HfTiS4 (C2/c) by r2SCAN+rVV10 → mean atomic volume 20.8 Å3/atom
CsBaUO4 (I4mm) by r2SCAN+U → mean atomic volume 19.6 Å3/atom
tin silicide (SnSi7) (No. 115), ε_biax = -0.5% in the (001) plane by PET-MAD-S 1.6 (machine-learned potential) → mean atomic volume 21.6 Å3/atom
Sn3Sb4 (R-3m) by r2SCAN+rVV10 → mean atomic volume 29.2 Å3/atom
antiperovskite InMn3N by r²SCAN → mean atomic volume 13.8 Å3/atom
Y-Sc compound YSc4 (No. 139) by r²SCAN → mean atomic volume 27.0 Å3/atom
AlGaSeS (Pm) by SCAN+rVV10 (remark: doubtful: the cell isn't fully relaxed) → mean atomic volume 23.4 Å3/atom
CCuF6 (No. 4) by r2SCAN+rVV10 → mean atomic volume 12.2 Å3/atom
Al5AsP2Sb2 (No. 160) by PBEsol → mean atomic volume 24.3 Å3/atom
BaH2O (No. 129) by r²SCAN → mean atomic volume 14.0 Å3/atom
Sc3S2 (R-3m) by r²SCAN → mean atomic volume 19.6 Å3/atom
NbS4Se2Ta2 (No. 8) by r2SCAN+D4 → mean atomic volume 21.0 Å3/atom
Fe-Co-Sn compound Fe3Co2Sn3 (No. 160), at a pressure of 3 GPa by PET-OMat-S (machine-learned potential) → mean atomic volume 14.3 Å3/atom
calcium copper fluoride (Ca2CuF6) (No. 64) by r2SCAN+U → mean atomic volume 12.8 Å3/atom
NaFe2Mo2O8(OH)·H2O (No. 8) by r2SCAN+U → mean atomic volume 11.6 Å3/atom
In3AlNSb3 (P3m1) by HSE06 → mean atomic volume 28.3 Å3/atom
Mo-Ru compound MoRu2 (No. 63) by r2SCAN+rVV10 → mean atomic volume 14.1 Å3/atom
rubidium lead plutonium selenide (Rb2PbPuSe4) (No. 10) by r2SCAN+rVV10 → mean atomic volume 32.0 Å3/atom
BaP3 (C2/m) by r²SCAN → mean atomic volume 24.7 Å3/atom
Ca-Zn-Sn compound CaZnSn (No. 194) by r²SCAN → mean atomic volume 25.1 Å3/atom [expt.: CaZnSn (P63mc): volume 23.86 Å³/atom (diffraction)]
yttrium cobalt boride (YCo4B) (No. 191) by r²SCAN → mean atomic volume 12.3 Å3/atom [expt.: volume 12.54 Å³/atom (diffraction)]
indium phosphide by vdW-DF-cx → mean atomic volume 26.2 Å3/atom [expt.: volume 25.03 Å³/atom (diffraction)]
copper arsenide (Cu4As) (No. 87), uniaxial strain ε = +1.2% along [110] by PBEsol → mean atomic volume 12.3 Å3/atom
barium magnesium zinc nitride (Ba2MgZnN) (No. 123) by PET-MAD-S 1.6 (machine-learned potential) → mean atomic volume 27.6 Å3/atom